Computed values

* HfSnO3 (#160): TASK computed E_g 4.2 eV
* K2Li2TiTe4 (C222): r²SCAN softest optical mode frequency at q = 0 (negative if unstable) 26.63 cm⁻¹, mean electronic dielectric constant ε_∞ 4.894, mean long-wavelength refractive index 2.212
* cadmium cyanamide(10-14) slab (#166): band alignment in G0W0 (on r²SCAN's bands) surface G0W0 ionization potential 6.72 eV, surface electron affinity from one-shot GW 2.50 eV
* Rb2OsF6 (#139): r²SCAN shifted to the HSE06 gap computed absorption edge offset above E_g 1.42 eV, lowest photon energy with direct absorption coefficient α_dir ≥ 10 μm⁻¹ 7.12 eV, optical absorption coefficient for vertical transitions at a wavelength of 589 nm 0.00 per μm, photovoltaic efficiency limit of a 0.5 μm film from direct optical transitions 0.3 %
* Fe3Co4Ga (P4/mmm): WC density of electronic states g(E) within roughly 0.2 eV on either side of the Fermi level 0.570 states/eV per atom, DOS spin polarization near E_F -37.06 %, largest local spin magnetic moment μ_spin 2.743 Bohr magnetons
* K6Mg2O5 (#12): r²SCAN shifted to the HSE06 gap static refractive index n(0) 1.65, high-frequency dielectric constant ε_∞ 2.71, n(589 nm) 1.69, birefringence Δn at long wavelengths 0.051, birefringence Δn at 589 nm 0.059, reciprocal dispersive power 17
* BaGa2Te2S2 (Cccm): r²SCAN+rVV10 barium phonon band centre 75 cm⁻¹, gallium phonon band centre 170 cm⁻¹, tellurium phonon band centre 106 cm⁻¹, sulfur phonon band centre 225 cm⁻¹
* Y2NiRhGa4 (#38): r²SCAN (remark: metallic, and in good metals electrons carry most of the heat) bulk-to-shear modulus ratio 2.30, compressional wave velocity 4.70 km s⁻¹, transverse speed of sound 2.47 km s⁻¹, average sound velocity 2.76 km s⁻¹, Θ_D 316 K, κ_min 0.79 W/m-K
* Sr2FeNpO6 (P21/c): r²SCAN+U enthalpy of formation -3.0 eV per atom
* wurtzite zinc selenide, under biaxial strain of -3% in the (10-10) plane: r²SCAN cell volume per atom 22 A^3/atom; vs observed: unstrained ZnSe (P63mc): volume 22.39 Å³/atom (diffraction)
* MgMnInO4 (#91), at T = 300 K: r²SCAN+U lattice thermal conductivity along the a axis within a single 100 nm grain 5.5 W/m-K, κ_L ∥ b (within one 100 nm grain) 5.5 W/m-K, c-axis lattice thermal conductivity of a single 100 nm grain 4.4 W/m-K
* 2H-molybdenum diselenide: r²SCAN+rVV10 interlayer sliding barrier 2.75 meV/Å², barrier height for layer gliding (at the higher-barrier gap where there are two) 2.75 meV/Å²
* BaAl2SnS6 (#15): r²SCAN+rVV10 phonon contribution to the Helmholtz free energy (T = 50 K) 42 meV per atom, phonon contribution to the Helmholtz free energy (T = 100 K) 39 meV per atom, phonon contribution to the Helmholtz free energy (T = 200 K) 24 meV per atom, phonon contribution to the Helmholtz free energy (T = 298 K) -1 meV per atom, phonon contribution to the Helmholtz free energy (T = 600 K) -119 meV per atom, phonon contribution to the Helmholtz free energy (T = 1000 K) -333 meV per atom
* AgAlSnTe3S (#1): LDA (remark: doubtful: it includes the strain energy of another functional's geometry) enthalpy of formation -0.3 eV per atom
* Rb3Tl3MgBr8 (#166): r²SCAN+rVV10 shifted to the HSE06 gap static refractive index n(0) 1.80, high-frequency dielectric constant ε_∞ 3.26, n(589 nm) 1.85, birefringence Δn at long wavelengths 0.027, birefringence Δn at 589 nm 0.033, reciprocal dispersive power 23
* Fm-3m RbBr(100) on Pm-3m CsPbF3(100), fit 3: r²SCAN+rVV10 work of interfacial separation 0.262 J/m², closest atomic contact across the interface 2.74 Å, interfacial dipole 0.599 eV